Computed values

Within DFT-r2SCAN, Pd<sub>2</sub>Cu<sub>7</sub>Sn<sub>3</sub> in No. 44 is found to have an enthalpy of formation of -0.10 eV atom⁻¹.
Within r2SCAN+rVV10, Li3AtBr2 in Cc is found to have an astatine electric field gradient (V<sub>zz</sub>) of -5.60 ×10²¹ V/m² and an At quadrupolar asymmetry parameter η<sub>Q</sub> of 0.23.
C<sub>16</sub>H<sub>16</sub>Cl<sub>2</sub>N<sub>4</sub>O<sub>6</sub> in No. 2 was studied in r2SCAN+rVV10 shifted to the HSE06 gap, where its E<sub>onset</sub> (direct absorption, α = 1/μm) equals 3.61 eV, its calculated absorption onset relative to the band gap equals 0.03 eV, its E<sub>onset</sub> (direct absorption, α = 10/μm) equals 3.93 eV, its absorption coefficient at 589 nm from direct transitions equals 0.00 per μm and its ideal solar cell efficiency for a 0.5 μm thick absorber with direct absorption only equals 0.8 %.
Within WC, Na<sub>2</sub>Zn<sub>2</sub>PAs in No. 187 is found to have an electron effective mass of 0.08 m_e.
Within r2SCAN+U, LuNi<sub>2</sub>O<sub>4</sub> in No. 227 is found to have a dω/dP of the highest-frequency phonon of 5.1 cm-1/GPa, a Grüneisen parameter of the highest-frequency mode of 1.28, a min. Grüneisen γ (modes ≥ 50 cm-1) of -11.2 and a K<sub>0</sub> of 171 GPa.
Within r2SCAN+rVV10, CsNaYCl<sub>5</sub> in No. 15 is found to have a hole effective mass along b of 4.0 m_e and an effective mass of holes at 2° to the a-axis of 4.1 m_e.
Within DFT-r2SCAN, InGeO3 in P-31m is found to have a highest longitudinal-optic (LO) polar mode frequency of 761 cm⁻¹.
Within DFT-r2SCAN, Sr3Pm2PuN6 in C2/m is found to have an enthalpy of formation of -1.25 eV atom⁻¹.
Experimentally, CoGa2O4 (spinel, Fd-3m) has an optical gap of 3.55 eV (single crystal, ellipsometry). Within vdW-DF3-opt2, CoGa2O4 in Imma is found to have a calculated band gap of 0.00 eV.
Within DFT-r2SCAN, Sc<sub>2</sub>Se<sub>2</sub>S in No. 71 is found to have a shear modulus G of 37.7 GPa, a modulus of elasticity of 92.4 GPa, a Poisson's ratio ν of 0.23, a density of 4.01 g/cm³, a bulk modulus −V(∂P/∂V) of 53.7 GPa and a universal anisotropy index A^U of 0.77.
Within DFT-PBEsol, CoPtNi<sub>3</sub>Al<sub>3</sub> in No. 38 is found to have a density of states within about 0.2 eV of the Fermi energy of 0.634 states/eV per atom.
In experiments on InO(OH) (Pmn21), the volume is 9.80 Å³/atom (diffraction). Within DFT-r2SCAN, indium oxide hydroxide in No. 198 is found to have an atomic volume of 9.5 Å3/atom.
LaNi<sub>3</sub>PdB in No. 191 was studied in DFT-r2SCAN, where its Pd 4d electron count per atom (filled states) equals 9.3, its band center ε_4d − E<sub>F</sub> of occupied Pd states equals -3.12 eV, its B 2p electron count per atom (filled states) equals 2.7 and its band center ε_2p − E<sub>F</sub> of occupied B states equals -4.36 eV.
Within DFT-r2SCAN, ScAg<sub>6</sub>Zn<sub>8</sub> in No. 148 is found to have a width of the hyperbolic region of 0.00 eV and an avg. Im ε<sub>inter</sub> for λ from 800 to 2500 nm of 63.
Within r2SCAN with HSE06 band edges, Cr at the Cu position in YCuS<sub>2</sub> in No. 62 is found to have a zero-phonon transition energy for electron capture by the q = +1 defect of 1.61 eV, a relaxation energy for electron capture in charge state +1 of 0.33 eV, a mean phonon energy E<sub>ph</sub> for capture of an electron by the +1 charge state of 32 meV, a lower bound on the Huang–Rhys factor S for electron capture in charge state +1 of 10.1, a classical electron capture barrier for charge state +1 of 1.26 eV and a peak photon energy emitted if electron capture by the +1 charge state is radiative of 1.28 eV.
Ta<sub>3</sub>Ru<sub>2</sub> in No. 123 was studied in DFT-r2SCAN, where its shear modulus G equals 54.7 GPa, its modulus of elasticity equals 153 GPa, its Poisson's ratio ν equals 0.40, its density equals 15.3 g/cm³, its bulk modulus −V(∂P/∂V) equals 251 GPa and its universal anisotropy index A^U equals 4.6.
Within MS-PBEl, AgInSeTe in No. 160 is found to have a density of states within about 0.4 eV of the Fermi energy of 0.269 states/eV per atom.
PdAg2Zn3 in Cmmm was studied in DFT-r2SCAN, where its imaginary part of the dielectric constant due to interband transitions at 0.5 eV equals 30, its imaginary part of the dielectric constant due to interband transitions at 0.75 eV equals 7.8, its imaginary part of the dielectric constant due to interband transitions at 1 eV equals 4.1, its imaginary part of the dielectric constant due to interband transitions at 1.25 eV equals 2.7, its imaginary part of the dielectric constant due to interband transitions at 1.5 eV equals 1.9 and its imaginary part of the dielectric constant due to interband transitions at 2 eV equals 0.96.
Within r2SCAN+rVV10 shifted to the HSE06 gap, BaAg2(CO3)2 in P-3 is found to have a static refractive index n(0) of 1.73, an electronic contribution to the dielectric constant of 3.00, a real refractive index (589 nm) of 1.76, a long-wavelength Δn of 0.126, a double refraction for 589 nm light of 0.135 and a ν<sub>d</sub> of 45.
HoS (100)/LaInO<sub>3</sub> (100) was studied in r2SCAN+rVV10, where its smallest cross-interface atomic separation equals 2.13 Å and its interface dipole potential step ΔV equals -0.32 eV.
Within HSE06 with r2SCAN's spin-orbit shift, CdCl2 on MoTe2 is found to have a calculated E<sub>g</sub>(MoTe<sub>2</sub>) of 1.37 eV and a calculated E<sub>g</sub>(CdCl<sub>2</sub>) of 5.39 eV.
Within DFT-r2SCAN, Cs2MgGe3Se8 in P212121 is found to have an enthalpy of formation of -0.85 eV atom⁻¹.
Within HSE06 with spin–orbit coupling, Si<sub>0.03125</sub>Ge<sub>0.96875</sub>/Si<sub>0.59375</sub>Ge<sub>0.40625</sub> on a (110) Ge substrate is found to have an electron barrier from Si<sub>0.03125</sub>Ge<sub>0.96875</sub> into Si<sub>0.59375</sub>Ge<sub>0.40625</sub> of -0.190 eV, a hole barrier from Si<sub>0.03125</sub>Ge<sub>0.96875</sub> into Si<sub>0.59375</sub>Ge<sub>0.40625</sub> of 0.337 eV, a calculated E<sub>g</sub>(Si<sub>0.03125</sub>Ge<sub>0.96875</sub>) of 0.724 eV and a calculated E<sub>g</sub>(Si<sub>0.59375</sub>Ge<sub>0.40625</sub>) of 0.870 eV.
A neutral vacancy on the O sublattice in SrLaZnRuO<sub>6</sub> in No. 7 (O-rich) was studied in DFT-r2SCAN, where its E<sub>f</sub> equals 3.85 eV.